{"compound": "ordered Mg₀.₇₅Zn₀.₂₅O", "space_group": "Cm", "method": "DFT (r2SCAN)", "shear modulus of elasticity [GPa]": 47.8, "modulus of elasticity [GPa]": 128, "ν": 0.34, "theoretical density [g/cm^3]": 3.56, "bulk modulus [GPa]": 128, "universal anisotropic index": 0.16}
{"compound": "Zn₂Ge₂Sb₃P", "space_group": "C2", "method": "DFT (r2SCAN)", "theoretical density [g/cm^3]": 5.355, "mean NN distance [Å]": 2.468, "cell parameter a [Å]": 13.12, "cell parameter along the b axis [Å]": 5.972, "c [Å]": 5.930, "∠(a, c) of the conventional cell [°]": 116.2}
{"compound": "WCr₂", "system": "slab cut parallel to the (001) plane, thickness ≈ 13 Å, V substituted for the outermost Cr", "method": "DFT (LDA)", "work function Φ [eV]": 3.94}
{"compound": "Y4CoCr3O12", "space_group": "P-1", "method": "r2SCAN+U", "saturation magnetic polarisation Js [T]": 0.16}
{"compound": "Fe₄Ga₂O₉", "space_group": "C2/m", "method": "DFT (r2SCAN)", "maximum atomic magnetic moment μ_max [Bohr magnetons]": 3.89, "saturation magnetic polarisation Js [T]": 0.00, "energy change from FM to the most stable non-FM ordering [meV per magnetic atom]": -207}
{"compound": "HfZrS₂Te₂", "space_group": "Cm", "system": "biaxial ε∥ = +2%, (100) plane", "method": "r2SCAN+D3(BJ)", "computed VBM–CBM gap [eV]": 0.30}
{"compound": "Pd₆MnNiS₈", "space_group": "P2/m", "system": "[100] axis strained uniaxially by +0.5%", "method": "PBEsol+DMFT", "highest long-lived on-site d-electron moment in the paramagnetic (PM) phase [Bohr magnetons]": 4.109, "largest instantaneous d-shell moment m_inst [Bohr magnetons]": 4.204}
{"compound": "Cs2Li2VTe4", "space_group": "C222", "method": "hybrid DFT (HSE06)", "computed VBM–CBM gap [eV]": 0.89}
{"compound": "CuIr₃", "space_group": "Cmmm", "system": "[100] axis strained uniaxially by +1.2%", "method": "DFT-PBEsol", "remark": "without LO-TO splitting", "maximum zone-center phonon frequency (no LO-TO splitting) [cm^-1]": 216}
{"compound": "Sc₃AlCrN₅", "space_group": "P3m1", "method": "DFT (r2SCAN)", "theoretical density [g/cm^3]": 4.41, "energy relative to competing phases [meV per atom]": 40, "E_coh [eV atom⁻¹]": 6.08, "D(EF) [per eV per atom]": 0.05}
{"compound": "C₁₃H₁₁ClN₂O₂", "space_group": "P-1", "method": "r2SCAN+rVV10 shifted to the HSE06 gap", "direct absorption onset at α = 1 μm⁻¹ [eV]": 4.24, "computed offset of the absorption onset above the band gap [eV]": 0.04, "direct absorption onset at α = 10 μm⁻¹ [eV]": 4.28, "direct-transition absorption coefficient α(589 nm) [per μm]": 0.00, "ideal solar cell efficiency η (thickness L = 0.5 μm, direct absorption) [%]": 0.0}
{"compound": "PdNbSe", "space_group": "P2₁3", "system": "cell parameters taken from PdSbSe", "method": "DFT (r2SCAN)", "density of states within about 0.4 eV of the Fermi energy [states/eV per atom]": 1.059}
{"compound": "FrReCl₆", "space_group": "C2/c", "method": "r2SCAN+rVV10", "density of states at the Fermi level with spin-orbit coupling [per eV per atom]": 0.40}
{"compound": "Ba2Ag2SbP", "space_group": "P-6m2", "method": "r2SCAN + SOC", "SOC-induced valence-band spin splitting [meV]": 0.00, "magnitude of the conduction-band spin splitting [meV]": 0.00}
{"compound": "Bi₃TiNbO₉ (bismuth titanate niobate)", "space_group": "I4mm", "method": "DFT (r2SCAN)", "energy above the hull (EAH) [meV per atom]": 56, "E_coh [eV atom⁻¹]": 5.24, "theoretical density [g/cm^3]": 8.24, "formation enthalpy with spin-orbit coupling [eV atom⁻¹]": -2.024}
{"compound": "CaScZn₄", "space_group": "Pmmm", "method": "DFT (r2SCAN)", "wavelength of the dip in reflectivity [nm]": 450, "reflectance at the dip [%]": 41}
{"compound": "Na₂H₂Se", "space_group": "C2/c", "method": "DFT (r2SCAN)", "me* along b [m₀]": 0.34, "electron m* at 8° relative to the a–b plane normal [m₀]": 0.35, "conduction-band effective mass at 8° from the a axis [m₀]": 0.65}
{"compound": "ZrIr₂Pt", "space_group": "P4/mmm", "method": "hybrid DFT (HSE06)", "wavenumber of the lowest-lying optical phonon at the Brillouin zone centre (negative if imaginary) [cm^-1]": 135.6}
{"compound": "Na5YO4", "space_group": "Immm", "system": "(011) surface", "method": "DFT (r2SCAN)", "surface formation energy [J m⁻²]": 0.50}
{"compound": "NiCuSb₂", "space_group": "P-3m1", "system": "biaxial ε∥ = +2%, (11-20) plane", "method": "HSEsol", "V/N [Å3/atom]": 18.1, "observed": "unstrained NiCuSb2 (P-3m1): volume = 18.26 Å³/atom (diffraction)"}
{"compound": "2H-molybdenum(IV) sulfide", "space_group": "P6₃/mmc", "system": "Al at an interstitial site", "method": "hybrid DFT (HSE06)", "remark": "further charges may be stable", "zero-phonon line energy E_ZPL for capture of an electron by the defect with charge +2 [eV]": 0.99, "reorganization energy for electron capture by the q = +2 defect [eV]": 0.03, "peak emission energy Eem for electron capture at charge +2 (if radiative) [eV]": 0.96, "PL FWHM (300 K, electron capture, initial charge +2) [eV]": 0.09}
{"compound": "Cu₃Mn(PO₄)₄", "space_group": "Pm", "method": "r2SCAN+U", "theoretical density [g/cm^3]": 4.07}
{"compound": "KLiRbIrH6", "space_group": "F-43m", "method": "hybrid DFT (HSE06)", "wavenumber of the lowest-lying optical phonon at the Brillouin zone centre (negative if imaginary) [cm^-1]": -351.8}
{"compound": "CaSbO₂Cl", "space_group": "P2₁/m", "system": "(001) plane strained biaxially by +2%, remaining dimensions unchanged", "method": "PET-MAD-S 1.6 (machine-learned potential)", "strain energy [meV per atom]": 5.293, "mean in-plane stress σ∥ (positive = tensile) [GPa]": 2.120}
{"compound": "LaCoNiAs2", "space_group": "I-4m2", "method": "DFT (r2SCAN)", "largest local spin moment inside an integration sphere [Bohr magnetons]": 1.42}
{"compound": "Ca₄Bi₂Sb", "space_group": "I-42d", "method": "r2SCAN+rVV10", "ρλ product along the least favorable axis [×10⁻¹⁶ Ω m²]": 42.8}
{"compound": "K₂NpGeTe₄", "space_group": "P2/m", "method": "r2SCAN+rVV10 shifted to the HSE06 gap", "long-wavelength refractive index": 2.97, "electronic dielectric constant": 8.83, "index of refraction at 589 nm": 3.38, "optical birefringence (λ → ∞)": 0.572, "birefringence (λ = 589 nm)": 0.813, "direct absorption onset at α = 1 μm⁻¹ [eV]": 1.04}
{"compound": "ordered Ge₀.₅Si₁.₅C₃", "space_group": "Cm", "method": "DFT (LDA)", "V/N [Å3/atom]": 9.6}
{"compound": "La₂O₂Se (lanthanum oxyselenide)", "space_group": "P-3m1", "system": "substitutional Cl on the O site, at the chemical potential limit most favorable to the defect", "method": "r2SCAN with HSE06 band edges", "charge-state +1 formation energy (EF at the VB maximum) [eV]": -0.97}
{"compound": "Sc2Co3Ga", "space_group": "R-3m", "system": "at 10 GPa", "method": "DFT (r2SCAN)", "wavenumber of the lowest-lying optical phonon at the Brillouin zone centre (negative if imaginary) [cm^-1]": 112.4}
{"compound": "Ti₂Pd₆Au", "space_group": "C2/m", "method": "DFT (r2SCAN)", "reflectivity for light of wavelength 450 nm [%]": 65, "reflectivity for light of wavelength 550 nm [%]": 62, "reflectivity for light of wavelength 633 nm [%]": 59, "reflectivity for light of wavelength 650 nm [%]": 59}
{"compound": "rutile iron dioxide", "system": "double counting: fixed, bands: pbesol, kelvin: 600", "method": "PBEsol+DMFT at 600 K with a fixed double counting", "magnetic-ion character at the poorer band edge in DMFT, set to 0 if gapless or if a wide band determines the gap [%]": 0.00, "mean persistent Fe moment (DMFT) [Bohr magnetons]": 1.71}